| formula | symmetry | system | theory | cell volume per atom [Å³ per atom] | experiment |
|---|---|---|---|---|---|
| Sr4As2N | I4/mmm, No. 139 | - | PET-OMat-S (machine-learned potential) | 29 | - |
| GaAlPSb | I212121, No. 24 | - | LDA | 24 | - |
| Mn3Fe8Si5 | Pm-3m, No. 221 | - | TM | 10 | - |
| CeYAs2 | R-3m, No. 166 | - | r2SCAN+rVV10 | 26 | - |
| MnIr2Ga | P4/mmm | - | HSE06 | 14 | - |
| Rb2ZrTeS2 | Cmcm, No. 63 | - | r2SCAN+rVV10 | 33 | - |
| Y2ZrGeSe6 | R3, No. 146 | no spin | r2SCAN+rVV10 | 27 | - |
| rock-salt calcium oxide | Fm-3m, No. 225 | +0.8% uniaxial strain along [110] | LDA | 13 | unstrained CaO (Fm-3m): volume = 13.92 Å³/atom (300 K, diffraction) |
| Cu2SiO3 | Cmc21, No. 36 | - | r2SCAN | 12 | - |
| InGa2N3 | Cmc21, No. 36 | - | r2SCAN | 13 | - |
| LiAgCeBr6 | P-31c, No. 163 | - | r2SCAN+rVV10 | 29 | - |
| V2W | I4/mmm, No. 139 | - | r2SCAN+SOC | 14 | - |
| Mg2AgGaTe3Se | P1, No. 1 | - | PET-OMat-S (machine-learned potential) | 31 | - |
| Sr2Si5N8 | Pmn21 | - | PBEsol | 12 | - |
| Sr2MgH6 | P-3m1, No. 164 | - | HSE06 | 12 | - |
| Al2B3P5 | Imm2, No. 44 | - | r2SCAN | 15 | - |
| ErAg2In | Fm-3m, No. 225 | - | r2SCAN | 20 | volume = 20.37 Å³/atom (diffraction) |
| Tl2H2I3Br | Fmm2, No. 42 | -1% biaxial strain in the (001) plane | r2SCAN | 32 | - |
| Ca5Ga2Bi | I4/mcm, No. 140 | - | r2SCAN | 30 | - |
| tin telluride (SnTe) | Pnma, No. 62 | - | r2SCAN+rVV10 | 32 | SnTe (Fm-3m): volume = 31.55 Å³/atom (diffraction) |
| RuAl2 | I4/mmm | - | r2SCAN | 14 | - |
| In4GaPSb4 | R3m | - | rMS-RPBEl | 33 | - |
| Y5ZnAl4 | P4/mmm, No. 123 | - | r2SCAN | 23 | - |
| Sc3Ir4Sn | R-3m, No. 166 | - | r2SCAN | 17 | - |